DFT results

Compound	Symmetry	Case	experiment	Theory	Result
SnSSe	R3m	Te substituting for Se (site 2 of 2), 1 in 8	SnSSe (alloy, P-3m1): band gap 1.59 eV (nanostructure, diffuse reflectance)	GW (G0W0 from r2SCAN)	calculated widest DOS gap near the Fermi level E_F 0.927 eV; calculated gap between the highest occupied and lowest unoccupied levels 0.927 eV
AgSO4	I-4	N_O center, 1-in-16 replacement	-	SevenNet-l3i5 (machine-learned potential)	substitution energy E_sub 3.62 eV
In2ZnPt9	P4/mmm	-	-	optB88-vdW	density of electronic states g(E) within roughly 0.4 eV on either side of the Fermi level 0.715 states/eV per atom
Ni2Ga3Sb	R3m	-	-	r²SCAN	ρ_calc 7.69 g/cm3; E_compound − E_competing phases 77 meV/atom; atomisation energy per atom 3.68 eV per atom; N(E_F) 0.32 per eV per atom
SrInAlTe4	P4/nbm	-	-	r2SCAN+rVV10	energy above hull (E_hull) 0.0 meV/atom; atomisation energy per atom 3.57 eV per atom; ρ_calc 5.04 g/cm3; DFT+SOC formation energy -0.943 eV per atom
CdMn4Nb	F-43m	with the lattice vectors of NbMn4In	-	rSCAN	net magnetization 2.17 μB per atom
TiMg3BaN4	Cm	-	-	r²SCAN	powder d_eff 15.1 pm/V; max. d_SHG (all polarizations parallel) 21.3 pm/V; Miller's ratio 0.130 pm/V
MgRh2PdC	P4/mmm	-	-	r²SCAN	formation energy per atom -0.25 eV per atom